First-principles data

Al<sub>5</sub>P<sub>3</sub>As<sub>2</sub> (Imm2)
functional: DFT (r2SCAN)
min. optical phonon freq. at Γ (imag. as negative): 86.62 cm-1
average linear CTE at 300 K: 3.427 ppm/K
average Grüneisen parameter at 300 K: 0.535
C<sub>P</sub>(T = 300 K): 210.8 J/(mol K)
entropy at 298.15 K: 229.7 J/(mol K)

Zr<sub>4</sub>Pt<sub>2</sub>N (Fd-3m)
functional: r2SCAN+rVV10, harmonic, at constant volume
harmonic phonon specific heat C<sub>ph</sub> at 298 K using the r2SCAN functional: 159.6 J/(mol K)

NbAgCu<sub>4</sub> (F-43m)
functional: PBEsol+DMFT
Sommerfeld coefficient γ: 6.072 mJ/(mol K²)

PdAu<sub>6</sub>Zn<sub>2</sub> (C2/m)
functional: DFT (r2SCAN)
energy above the ground-state hull: 88 meV atom⁻¹
cohesive energy E<sub>c</sub>: 3.18 eV per atom
DOS(E<sub>F</sub>): 0.30 per eV per atom
bare linear specific-heat coefficient γ<sub>b</sub>: 6.30 mJ/(mol K²)
density ρ: 15.65 g/cm^3
formation energy per atom including spin-orbit coupling: -0.122 eV per atom

Co<sub>3</sub>PtSe<sub>4</sub>S<sub>4</sub> (C2/m), on the lattice of Co3NiSe4S4
functional: PBEsol+DMFT
Sommerfeld coefficient γ: 18.47 mJ/(mol K²)

Ba2TiTaO6 (P4/mmm)
functional: PBEsol+DMFT
Sommerfeld coefficient γ: 9.42 mJ/(mol K²)

RuRh (P4/mmm)
functional: DFT (PBEsol)
average linear CTE at 300 K: 7.501 ppm/K
average Grüneisen parameter at 300 K: 2.425
C<sub>P</sub>(T = 300 K): 49.14 J/(mol K)
entropy at 298.15 K: 61.10 J/(mol K)

CaAu<sub>3</sub>Ga<sub>2</sub> (C2/m)
functional: DFT (r2SCAN)
energy above the ground-state hull: 22 meV atom⁻¹
cohesive energy E<sub>c</sub>: 3.53 eV per atom
DOS(E<sub>F</sub>): 0.31 per eV per atom
bare linear specific-heat coefficient γ<sub>b</sub>: 4.38 mJ/(mol K²)
density ρ: 10.78 g/cm^3
formation energy per atom including spin-orbit coupling: -0.539 eV per atom

Mg<sub>17</sub>AgAl<sub>11</sub> (Cm)
functional: DFT (r2SCAN)
energy above the ground-state hull: 1 meV atom⁻¹
cohesive energy E<sub>c</sub>: 2.50 eV per atom
DOS(E<sub>F</sub>): 0.32 per eV per atom
bare linear specific-heat coefficient γ<sub>b</sub>: 22.0 mJ/(mol K²)
density ρ: 2.39 g/cm^3

W-Mo-Ta glass (33 at.% Mo and 8 at.% Ta, balance W)
functional: DFT (r2SCAN)
remark: a learned potential made the glass; some cells are partly ordered
vibrational entropy at 300 K: 4.40 k_B per atom
ZPE: 27.3 meV atom⁻¹

V<sub>4</sub>GaAl<sub>4</sub> (I4/mmm)
functional: DFT (r2SCAN)
cohesive energy E<sub>c</sub>: 4.23 eV per atom
DOS(E<sub>F</sub>): 0.35 per eV per atom
bare linear specific-heat coefficient γ<sub>b</sub>: 7.38 mJ/(mol K²)
density ρ: 4.79 g/cm^3

ZrVSi (P4/nmm)
functional: DFT (r2SCAN)
vibrational contribution to the entropy at 50 K: 2.7 J/(mol K)
vibrational contribution to the entropy at 100 K: 15.3 J/(mol K)
vibrational contribution to the entropy at 200 K: 45.9 J/(mol K)
vibrational contribution to the entropy at 298 K: 70.5 J/(mol K)
vibrational contribution to the entropy at 600 K: 119.1 J/(mol K)
vibrational contribution to the entropy at 1000 K: 156.6 J/(mol K)

Ir2In2Ga (Ibam)
functional: DFT (r2SCAN)
energy above the ground-state hull: 89 meV atom⁻¹
cohesive energy E<sub>c</sub>: 4.66 eV per atom
DOS(E<sub>F</sub>): 0.37 per eV per atom
bare linear specific-heat coefficient γ<sub>b</sub>: 4.30 mJ/(mol K²)
density ρ: 12.56 g/cm^3
formation energy per atom including spin-orbit coupling: -0.264 eV per atom

Pd<sub>7</sub>Au<sub>2</sub> (P-31m)
functional: PBEsol+DMFT
Sommerfeld coefficient γ: 37.575 mJ/(mol K²)

Y3Al11 (Immm)
functional: DFT (r2SCAN)
energy above the ground-state hull: 35 meV atom⁻¹
cohesive energy E<sub>c</sub>: 4.07 eV per atom
DOS(E<sub>F</sub>): 0.29 per eV per atom
bare linear specific-heat coefficient γ<sub>b</sub>: 9.7 mJ/(mol K²)
density ρ: 3.46 g/cm^3

LaGe (Cmcm)
functional: DFT (r2SCAN)
SC gap: 0.12 meV
λ<sub>L</sub>: 81 nm
coherence length in the superconducting state: 470 nm
Sommerfeld constant γ including the electron-phonon factor (1 + λ): 4.3 mJ/(K² mol of formula units)
spin-summed Fermi-level DOS: 0.62 per eV per atom
plasma frequency: 3.0 eV
experiment: LaGe (Pnma): Sommerfeld coefficient = 5 mJ/(mol K²) (from the heat capacity, on a single crystal)